formula	space group	system	functional	calculated band gap [eV]	observed
cubic BaZrO3	-	-	r2SCAN meta-GGA	3.7	band gap 5.0 eV (perovskite, powder, optical spectroscopy)
PbTiO3	R3m	-	r2SCANh	3.3	-
Mg2SnO4	P4122	-	HSE06 hybrid DFT	4.8	-
Na3Ba2PaS6	C2/m	-	r2SCAN+rVV10	2.2	-
Ca2MnPaO6	P21/c	-	HSE06 hybrid DFT	3.5	-
Ca2CuInO3S	P4/nmm	-	GGA-PBEsol	0.7	-
NaCrSi2O6	C2/c	-	HSEsol	4.8	-
TiIr5	Cmmm	(010) surface plane, thickness t = 11.6 Å	GGA-PBEsol	0.0	-
FePd6Pt	P4/mmm	-	r2SCAN meta-GGA	0.0	-
LiTlSrO3	P21/m	-	HSE06 hybrid DFT	2.5	-
LiMnCl3	R-3	-	r2SCAN+U+rVV10	4.4	-
cubic CsPbCl3	-	-	HSE06+D3	2.6	-
Al3P2As	Pmn21	-	HSE06 hybrid DFT	2.0	-
Rb2AgPSe4	P-1	-	HSE06 hybrid DFT	2.3	-
KICl2	P63/mmc	(11-20) surface, 5.0 Å film	GGA-PBEsol	2.4	-
NaIrCl6	C2/c	-	HSE06 hybrid DFT	1.0	-
Rh6Ga5Sn	Cmmm	-	r2SCAN meta-GGA	0.0	-
BSeS	P-1	-	HSE06 hybrid DFT	2.7	-
alpha-GeSe	-	-	HSE06 hybrid DFT	0.3	band gap 1.1 eV (orthorhombic distorted rocksalt)
Ra2GdAmO6	Fm-3m	-	HSE06 hybrid DFT	3.3	-
BaTi2AlO6	Cm	-1% [001] uniaxial strain	HSE06 hybrid DFT	1.7	-
BaYO(BO3)	P-62m	-	r2SCAN meta-GGA	3.7	-
VZn6	Fm-3m	-	r2SCAN meta-GGA	0.0	-
SrMo2O5(SeO3)2	P-1	-	r2SCAN+rVV10	2.8	-